Calculated properties

At the PBEsol level, MgTiAuZn (F-43m) shows a c44 of 82.26 GPa, a Voigt-Reuss-Hill Poisson ratio ν_VRH of 0.320, a polycrystalline P-wave velocity of 4.512 km/s, a polycrystalline transverse sound velocity of 2.320 km/s and a Debye temperature derived from elastic moduli of 305.7 K.

At the PET-OMAD-S (machine-learned potential) level, YZnIn5 (P4/mmm) shows a c44 of 13.51 GPa, a Voigt-Reuss-Hill Poisson ratio ν_VRH of 0.399, a polycrystalline P-wave velocity of 3.138 km/s, a polycrystalline transverse sound velocity of 1.287 km/s and a Debye temperature derived from elastic moduli of 151.2 K.

At the PBEsol level, zinc antimonate (ZnSb2O6) (P-31m) shows a c44 of 40.06 GPa, a Voigt-Reuss-Hill Poisson ratio ν_VRH of 0.326, a polycrystalline P-wave velocity of 5.723 km/s, a polycrystalline transverse sound velocity of 2.910 km/s and a Debye temperature derived from elastic moduli of 427.8 K. In experiments on ZnSb2O6 (tetragonal trirutile, P42/mnm), the Debye temperature is 539 K (ceramic, calorimetric, heat capacity).

According to PET-OMAD-S (machine-learned potential), Cu2GaBS4 (I-4) has a c44 of 61.72 GPa, a Voigt-Reuss-Hill Poisson ratio ν_VRH of 0.301, a polycrystalline P-wave velocity of 6.053 km/s, a polycrystalline transverse sound velocity of 3.231 km/s and a Debye temperature derived from elastic moduli of 427.1 K.

According to PBEsol, Zn4SnSb (P4/mmm) has a c44 of 25.67 GPa, a Drude plasma energy ħω_p averaged over directions of 5.455 eV, an ω_p (basal plane) of 6.349 eV, an intraband plasma frequency ω_p (E ∥ c) of 2.943 eV, a ⟨ρλ⟩ (orientational average) of 16.32 10⁻¹⁶ Ω m² and an in-plane ρ_0 × λ (⊥ c) of 12.34 10⁻¹⁶ Ω m².

At the PBEsol level, CaAg2In (Fm-3m) shows a c44 of 31.38 GPa, a Voigt-Reuss-Hill Poisson ratio ν_VRH of 0.356, a polycrystalline P-wave velocity of 3.541 km/s, a polycrystalline transverse sound velocity of 1.675 km/s and a Debye temperature derived from elastic moduli of 204.1 K.

At the PET-OMat-S+D3(BJ) (machine-learned potential) level, Be4CdTe5 (I-4m2) shows a c44 of 36.75 GPa, a Voigt-Reuss-Hill Poisson ratio ν_VRH of 0.270, a polycrystalline P-wave velocity of 4.217 km/s, a polycrystalline transverse sound velocity of 2.369 km/s and a Debye temperature derived from elastic moduli of 272.0 K.

According to LDA, MgTiFe4 (F-43m) has a c44 of 115.0 GPa, a maximum spin magnetic moment on a single atom of 1.344 Bohr magnetons, a MAE (positive for easy axis) of 0.000 meV per atom, a magnetocrystalline anisotropy constant K (K > 0 for an easy axis) of 0.000 MJ/m³, an orbital moment m_orb of the most strongly magnetic element of 0.037 Bohr magnetons and a Voigt-Reuss-Hill Poisson ratio ν_VRH of 0.281.

According to MACE-MPA-0 (machine-learned potential), MgPtAu6 (I4/mmm) has a c44 of 34.85 GPa, a Voigt-Reuss-Hill Poisson ratio ν_VRH of 0.398, a polycrystalline P-wave velocity of 3.188 km/s, a polycrystalline transverse sound velocity of 1.314 km/s and a Debye temperature derived from elastic moduli of 170.2 K.

At the SevenNet-l3i5 (machine-learned potential) level, CdSnBr6 (R-3) shows a c44 of 10.04 GPa, a Voigt-Reuss-Hill Poisson ratio ν_VRH of 0.298, a polycrystalline P-wave velocity of 2.462 km/s, a polycrystalline transverse sound velocity of 1.322 km/s and a Debye temperature derived from elastic moduli of 139.2 K.

According to PET-OMat-S (machine-learned potential), Ti3TaC2As2 (P3m1) has a c44 of 156.7 GPa, a Voigt-Reuss-Hill Poisson ratio ν_VRH of 0.241, a polycrystalline P-wave velocity of 6.536 km/s, a polycrystalline transverse sound velocity of 3.819 km/s and a Debye temperature derived from elastic moduli of 528.1 K.

At the MACE-MPA-0 (machine-learned potential) level, Mg3NiIn3Ge2 (P-62m) shows a c44 of 19.21 GPa, a Voigt-Reuss-Hill Poisson ratio ν_VRH of 0.388, a polycrystalline P-wave velocity of 3.576 km/s, a polycrystalline transverse sound velocity of 1.532 km/s and a Debye temperature derived from elastic moduli of 189.0 K.

According to SevenNet-l3i5 (machine-learned potential), Ca3Ta2O3Se4 (P63) (keeping the Ca3Ta2O3S4 lattice) has a c44 of 30.20 GPa, a Voigt-Reuss-Hill Poisson ratio ν_VRH of 0.358, a polycrystalline P-wave velocity of 4.121 km/s, a polycrystalline transverse sound velocity of 1.936 km/s and a Debye temperature derived from elastic moduli of 243.6 K.

At the PET-OMAD-S (machine-learned potential) level, SrCuSn (P63/mmc) shows a c44 of 22.55 GPa, a Voigt-Reuss-Hill Poisson ratio ν_VRH of 0.346, a polycrystalline P-wave velocity of 3.281 km/s, a polycrystalline transverse sound velocity of 1.591 km/s and a Debye temperature derived from elastic moduli of 179.0 K.

At the PET-MAD-S 1.6 (machine-learned potential) level, YHfAs (P4/nmm) shows a c44 of 61.51 GPa, a Voigt-Reuss-Hill Poisson ratio ν_VRH of 0.242, a polycrystalline P-wave velocity of 4.213 km/s, a polycrystalline transverse sound velocity of 2.458 km/s and a Debye temperature derived from elastic moduli of 289.6 K.

According to MACE-MPA-0 (machine-learned potential), V3In (P4/mmm) (keeping the Nb3In lattice) has a c44 of 23.94 GPa, a Voigt-Reuss-Hill Poisson ratio ν_VRH of -0.016, a polycrystalline P-wave velocity of 2.599 km/s, a polycrystalline transverse sound velocity of 1.853 km/s and a Debye temperature derived from elastic moduli of 223.4 K.

At the HSE06 level, PtCuGaZn (F-43m) shows a c44 of 75.84 GPa and a Voigt-Reuss-Hill Poisson ratio ν_VRH of 0.413.

According to PET-OMat-S (machine-learned potential), Zr5Al2Si3 (R-3m) has a c44 of 69.04 GPa and a Voigt-Reuss-Hill Poisson ratio ν_VRH of 0.367.

At the PBEsol level, Sr2LaRuO6 (R-3) (remark: not the ground state) shows a c44 of 37.48 GPa, an ω_max(Γ) of the simulation cell of 713.3 cm^-1, a maximum spin magnetic moment on a single atom of 1.685 Bohr magnetons, a Voigt-Reuss-Hill Poisson ratio ν_VRH of 0.353, a polycrystalline P-wave velocity of 5.573 km/s and a polycrystalline transverse sound velocity of 2.657 km/s.

According to PET-MAD-S 1.6 (machine-learned potential), Ru4PdGa5 (P4/mmm) has a c44 of 76.64 GPa, a Voigt-Reuss-Hill Poisson ratio ν_VRH of 0.310, a polycrystalline P-wave velocity of 5.171 km/s, a polycrystalline transverse sound velocity of 2.713 km/s and a Debye temperature derived from elastic moduli of 378.1 K.

According to PET-OMat-S (machine-learned potential), VMoSi2C4 (P3m1) has a c44 of 57.18 GPa, a Voigt-Reuss-Hill Poisson ratio ν_VRH of 0.319, a polycrystalline P-wave velocity of 8.244 km/s, a polycrystalline transverse sound velocity of 4.252 km/s and a Debye temperature derived from elastic moduli of 631.7 K.

According to HSE06, NbCoPtSi2 (I-4m2) has a c44 of 62.02 GPa, a Voigt-Reuss-Hill Poisson ratio ν_VRH of 0.331, a polycrystalline P-wave velocity of 5.913 km/s, a polycrystalline transverse sound velocity of 2.975 km/s and a Debye temperature derived from elastic moduli of 414.1 K.

According to PBEsol, K4Na2PBi (P-6m2) (keeping the K4Na2AsBi lattice) has a c44 of 7.95 GPa, a Voigt-Reuss-Hill Poisson ratio ν_VRH of 0.248, a polycrystalline P-wave velocity of 3.114 km/s, a polycrystalline transverse sound velocity of 1.802 km/s and a Debye temperature derived from elastic moduli of 181.7 K.

At the PET-MAD-S 1.6 (machine-learned potential) level, HfZr2MoN4 (P-6m2) shows a c44 of 139.3 GPa, a Voigt-Reuss-Hill Poisson ratio ν_VRH of 0.228, a polycrystalline P-wave velocity of 6.841 km/s, a polycrystalline transverse sound velocity of 4.060 km/s and a Debye temperature derived from elastic moduli of 596.7 K.

At the LDA level, CoPtSi (F-43m) shows a c44 of 62.51 GPa, a Voigt-Reuss-Hill Poisson ratio ν_VRH of 0.345, a polycrystalline P-wave velocity of 5.407 km/s, a polycrystalline transverse sound velocity of 2.630 km/s and a Debye temperature derived from elastic moduli of 372.8 K.

According to PET-OMat-S (machine-learned potential), CoPdNi4 (P3m1) has a c44 of 72.31 GPa, a Voigt-Reuss-Hill Poisson ratio ν_VRH of 0.307, a polycrystalline P-wave velocity of 5.714 km/s, a polycrystalline transverse sound velocity of 3.014 km/s and a Debye temperature derived from elastic moduli of 442.2 K.

According to vdW-DF3-opt1, RbBrF2 (R-3m) has a c44 of -2.25 GPa.

At the MS2 level, bcc potassium (remark: from a calculation that gave no moduli) shows a c44 of 2.6 GPa and a c66 of 2.6 GPa. Experimentally, K (Im-3m) has a C44 of 1.88 GPa (bcc, single crystal, 295 K, adiabatic).

At the HSE06 level, ZrCu2Ga (Fm-3m) shows a c44 of 65.61 GPa, a Voigt-Reuss-Hill Poisson ratio ν_VRH of 0.345, a polycrystalline P-wave velocity of 4.941 km/s, a polycrystalline transverse sound velocity of 2.405 km/s and a Debye temperature derived from elastic moduli of 326.6 K.

At the PET-MAD-S 1.6 (machine-learned potential) level, Lu3O4I (P4/mmm) (keeping the Lu3O4At lattice) shows a c44 of 7.73 GPa and a Voigt-Reuss-Hill Poisson ratio ν_VRH of 0.276.